Calculated properties

Formula & Space group & System & Method & Result & expt. \\
\hline
FeCo3S8 & R-3 & Se substituting for S (next to 3 Co and 1 S), 1 in 16 & GGA-PBE & unit-cell parameter a 7.777 Å; c-axis length 9.542 Å; average distance from the impurity site to the 4 nearest atoms 2.332 Å; relative change in volume per atom 1.303 % & - \\
rock-salt TaC & Fm-3m & - & GGA-PBEsol & unit-cell parameter a 4.440 Å; crystal density 14.64 g cm⁻³; average nearest-neighbour interatomic distance 2.220 Å; minimum first-shell distance around Ta 2.220 Å; largest Ta–ligand distance in the first coordination shell 2.220 Å & a = 4.456 Å, density 14.4 g/cm³ (X-ray) \\
AuCu I & - & - & GGA-PBEsol & unit-cell parameter a 2.845 Å; c-axis length 3.565 Å; crystal density 14.99 g cm⁻³; average nearest-neighbour interatomic distance 2.688 Å; shortest interatomic contact 2.688 Å & a = 2.8, c = 3.67 Å (X-ray diffraction); AuCu (tetra-auricupride, P4/mmm): density 15.03 g/cm³ \\
hexagonal WC & P-6m2 & at 5 GPa & GGA-PBEsol & unit-cell parameter a 2.886 Å; c-axis length 2.818 Å; crystal density 16.00 g cm⁻³; average nearest-neighbour interatomic distance 2.182 Å; minimum first-shell distance around W 2.182 Å; largest W–ligand distance in the first coordination shell 2.182 Å & WC (hexagonal WC, P-6m2) at ambient pressure: a = 2.906, c = 2.837 Å (ceramic, X-ray diffraction); WC (simple hexagonal, P-6m2) at ambient pressure: density 15.7 g/cm³ \\
zinc-blende CdTe & - & - & r²SCAN & unit-cell parameter a 6.558 Å; crystal density 5.652 g cm⁻³; average nearest-neighbour interatomic distance 2.840 Å; minimum first-shell distance around Te 2.840 Å; largest Te–ligand distance in the first coordination shell 2.840 Å & a = 6.481 Å (cubic), density 5.854 g/cm³ (given as specific gravity) \\
C15 TaV2 & Fd-3m & - & GGA-PBEsol & unit-cell parameter a 7.050 Å; crystal density 10.72 g cm⁻³; average nearest-neighbour interatomic distance 2.636 Å & a = 7.16 Å (diffraction) \\
MgZn$_2$O$_3$ & I-4m2, No. 119 & +4.5% [001] uniaxial strain & GGA-PBEsol & unit-cell parameter a 3.179 Å; c-axis length 14.12 Å; crystal density 4.727 g cm⁻³; average nearest-neighbour interatomic distance 1.975 Å; minimum first-shell distance around O 1.970 Å; largest O–ligand distance in the first coordination shell 1.983 Å & - \\
rock-salt YP & Fm-3m & - & GGA-PBE & unit-cell parameter a 5.669 Å; crystal density 4.372 g cm⁻³; average nearest-neighbour interatomic distance 2.834 Å & a = 5.661 Å (X-ray diffraction), density 4.32 g/cm³ (X-ray) \\
wurtzite BP & - & - & GGA-PBEsol & unit-cell parameter a 3.183 Å; c-axis length 5.280 Å; crystal density 2.996 g cm⁻³; average nearest-neighbour interatomic distance 1.954 Å; minimum first-shell distance around B 1.954 Å; largest B–ligand distance in the first coordination shell 1.975 Å & BP (cubic, F-43m): density 2.97 g/cm³ \\
Eu$_2$CrC$_2$ & Pnma, No. 62 & - & PBE+U & unit-cell parameter a 6.569 Å; b 5.283 Å; c-axis length 11.23 Å & - \\
chalcopyrite LiGaTe2 & I-42d & at 2 GPa & GGA-PBEsol & unit-cell parameter a 6.173 Å; c-axis length 11.61 Å; crystal density 4.981 g cm⁻³; average nearest-neighbour interatomic distance 2.608 Å; minimum first-shell distance around Te 2.595 Å; largest Te–ligand distance in the first coordination shell 2.647 Å & LiGaTe2 (chalcopyrite, I-42d) at ambient pressure: a = 6.338, c = 11.701 Å (300 K, powder XRD) \\
cubic Na$_2$S & - & - & GGA-PBEsol & unit-cell parameter a 6.509 Å; crystal density 1.879 g cm⁻³; average nearest-neighbour interatomic distance 2.819 Å & a = 6.53 Å (fluorite, X-ray diffraction), density 1.856 g/cm³ (C1) \\
LaRe$_3$Si$_2$ & P6/mmm, No. 191 & +2% (0001) biaxial strain & GGA-PBEsol & unit-cell parameter a 5.545 Å; c-axis length 3.933 Å; crystal density 11.95 g cm⁻³; average nearest-neighbour interatomic distance 2.646 Å; minimum first-shell distance around Si 2.535 Å; largest Si–ligand distance in the first coordination shell 2.535 Å & - \\
anti-La2O3-type Mg$_3$Sb$_2$ & - & - & GGA-PBEsol & unit-cell parameter a 4.555 Å; c-axis length 7.186 Å; crystal density 4.069 g cm⁻³; average nearest-neighbour interatomic distance 2.876 Å & a = 4.58 Å (α, hP5), density 4.088 g/cm³ (298 K) \\
GaAl$_2$AsSb$_2$ & Cm, No. 8 & - & GGA-PBEsol & unit-cell parameter a 14.05 Å; b 4.236 Å; c-axis length 5.986 Å; crystal density 4.556 g cm⁻³; average nearest-neighbour interatomic distance 2.530 Å; angle between the a and c axes of the conventional cell 115.2 deg & - \\
HfTiSi4 & Amm2 & -1% uniaxial strain along [001] & GGA-PBEsol & unit-cell parameter a 3.604 Å; b 3.594 Å; c-axis length 13.74 Å; crystal density 6.321 g cm⁻³; average nearest-neighbour interatomic distance 2.523 Å; minimum first-shell distance around Ti 2.594 Å & - \\